DFT results

With PBEsol, from the optical spectrum, we obtain for dimolybdenum trisulfide (Mo₂S₃) [P2₁/m] (wavelength: 555, thickness: 200) a free-carrier plasma frequency ω_p of 2.95 eV. With r2SCAN+rVV10, we obtain for CsRhP₂S₇ [C2] a formation enthalpy of -0.6 eV atom⁻¹. With MACE-MPA-0 (machine-learned potential), we obtain for Nb₅W₄ intermetallic [I4/mmm] (-1.5% biaxial strain in the (001) plane, other dimensions held) an energy relative to the unstrained structure of 15.37 meV/atom and a mean in-plane normal stress in the tension-positive convention of -9.972 GPa. With r2SCAN, we obtain for ScPtZnAl intermetallic [F4̄3m] a formation enthalpy of -0.9 eV atom⁻¹. With r2SCAN, we obtain for WN [Pm-3m] (remark: metallic, and in good metals electrons carry most of the heat) a κ_el at 300 K from the Wiedemann–Franz relation of 38 W m-1 K-1, a B/G of 1.53, a longitudinal wave speed c_L of 7.00 km s⁻¹, a transverse wave speed c_T of 4.14 km s⁻¹, an average sound velocity of 4.59 km s⁻¹, a Debye characteristic temperature of 605 K and an amorphous limit of the lattice thermal conductivity of 1.7 W m-1 K-1. Calculations on AlSeBr₇ [Pc] with r2SCAN+rVV10 yield an E_above_hull of 0.0 meV/atom, a cohesive energy of the solid of 2.52 eV atom⁻¹ and a volumetric mass density of 3.67 g/cm^3. With HSE06, we obtain for Mg_C-Mg_C in carbon (C) [Fd3̄m] (remark: Mg_C–Mg_C(+2) is lower with its parts further apart; Mg_C–Mg_C(+2) may not be converged; a lower state of Mg_C–Mg_C(+2) may be missing) an ε(2+/2-) − E_v of 1.38 eV and an E_c − ε(2+/2-) of 3.92 eV. Calculations on BaSr2Mg [I4/mmm] with r2SCAN yield an average Bader charge of Ba of 0.76 e, an average Bader charge of Sr of 0.33 e and an average Bader charge of Mg of -1.43 e. With r2SCAN + SOC, we obtain for Ba2FeN2 [C2/m] an orbital moment of Fe with magnetisation in the [1 0 −0.57] direction of 0.037 μ_B and an orbital moment of Fe with magnetisation in the [0.51 0 1] direction of 0.040 μ_B. Calculations on MnGa [C2/m] with r2SCAN yield a bulk modulus B_0 of 93 GPa. With r2SCAN, we obtain for Mg₅NbRh₆ intermetallic [Cmmm] a computed energy gap of 0.0 eV. Calculations on Sr₅Ga₂Al₃Sn intermetallic [P6̄m2] with LDA yield a D(E) averaged from about 0.4 eV below to about 0.4 eV above E_F of 0.399 states/eV per atom. With r2SCAN with HSE06 band edges, we obtain for N_O in magnesium cadmium oxide (Mg₂CdO₃) [P3̄m1] (site 2d at 1/3 2/3 0.81, in the growth that favours it most) a formation energy (charge 0, Fermi level at VBM) of 3.70 eV and a formation energy (charge -1, Fermi level at VBM) of 5.67 eV. Calculations on tantalum nickel selenide (Ta₂NiSe₇) [C2/m] with HSE06 yield a computed energy gap of 0.0 eV. With r2SCAN+rVV10, we obtain for ZnSiP [Cm] a formation enthalpy of -0.2 eV atom⁻¹. Calculations on Li₂Ge₂S₃ [C2/m] with r2SCAN yield a formation enthalpy of -0.7 eV atom⁻¹. Calculations on rubidium platinum uranium sulfide (RbPtUS₃) [Cmcm] with HSE06 yield a computed energy gap of 0.4 eV. With r2SCAN, we obtain for CaYCu₄ intermetallic [Immm] a ħω_p (intraband, unscreened) of 5.02 eV, a smallest principal Drude plasma energy ħω_p of 4.25 eV, a lowest plasmon excitation energy of 11.49 eV, a plasmonic figure of merit −ε′/ε″ at 633 nm of 1.1, a total solar absorptance of an opaque surface of 32 % and a visible transmittance T_vis at a film thickness of 10 nm of 41 %. Calculations on Ba2HfS4 [I4/mmm] with r2SCAN+rVV10 yield a m*_DOS (electrons) of 0.91 m0, an effective density of states in the conduction band at 300 K of 2.2e+19 per cm³, an E_CB2 − E_CB1 of 0.93 eV, a m_h* of 1.0 m0, a density of states effective mass of holes of 2.2 m0 and a N_V (300 K) of 8.3e+19 per cm³. Calculations on Cu₂Ga₂TeSe₃ [C2] with r2SCAN yield a rate of change of the band gap with pressure of 64.7 meV/GPa, a computed derivative of the band gap with respect to ln V of -4.21 eV, a computed volume deformation potential of the minimum direct band gap of -4.21 eV and an incompressibility K of 65.1 GPa. With PBEsol, we obtain for indium sesquioxide (In₂O₃) [C2/m] (+3% biaxial strain in the (001) plane) an energy relative to the unstrained structure of 10.86 meV/atom and a mean in-plane normal stress in the tension-positive convention of 3.731 GPa. With a hybrid's calculation of manganese's light (HSE06 ΔSCF on r2SCAN+U's structure, scaled to measurement), we obtain for MgHfO3 [R-3] a photon energy of Mn(II) emission of 1.95 eV. Calculations on RbEuCr2O8 [C2/m] with r2SCAN yield a volume magnetization μ_0M of 0.32 T. With r2SCAN+rVV10, we obtain for C₃H₁₂Li₂N₆O₇S [C2/c] a number of electrons in occupied 1s states per H atom of 0.5, a barycentre of the filled part of the H 1s band referenced to the valence band edge E_v of -7.13 eV, a number of electrons in occupied 3p states per S atom of 1.2 and a barycentre of the filled part of the S 3p band referenced to the valence band edge E_v of -5.89 eV.